compound, symmetry, case, functional, remark, average volume per atom [Å³ per atom], experiment
Ba6Ir2In, Immm, -, DFT (r2SCAN), -, 39.1, -
Ti2Sn, P63/mmc, -, SCAN, -, 18.0, volume = 17.81 Å³/atom (diffraction)
Ge5SSeTe3, Cm, ε_biax = -1% in the (001) plane, hybrid DFT (HSE06), -, 25.1, -
Pt3ZnB, C2/m, -, DFT (r2SCAN), -, 14.1, -
Cs5CuSb2, R-3m, -, DFT (PBEsol), -, 42.3, -
FeB, Cmcm, +2.4% biaxial strain in the (001) plane, hybrid DFT (HSE06), "doubtful: the cells may be in different spin or electronic states, so their differences needn't come from the stated change", 9.0, "unstrained FeB (Pnma): volume = 8.23 Å³/atom (300 K, diffraction)"
potassium cyanide, P41, -, DFT (r2SCAN), -, 17.9, -
MoSiGe, P3212, -, r2SCAN+D3(BJ)-ATM, -, 14.0, -
NiCrN2, I-42d, -, DFT (r2SCAN), -, 10.3, -
Be2SeS, I-42d, -, DFT (r2SCAN), -, 15.8, -
C14H19NO4, P21, -, r2SCAN+rVV10, -, 8.7, -
Mg3Y6Al2In, Immm, -, PET-OMat-S (machine-learned potential), -, 25.5, -
CsCl-type CoSi, Pm-3m, -, DFT (r2SCAN), -, 10.5, -
silver copper sulfide, Cmcm, -, WC, doubtful: it relaxed to a cell whose proportions differ from the given one's by over 8%, 17.1, volume = 18.00 Å³/atom (diffraction)
V6CrCo, Pm-3, -, DFT (r2SCAN), -, 12.6, -
GaAl2P3, Cc, +2% strain applied along the [100] axis, SevenNet-0 (machine-learned potential), -, 21.0, -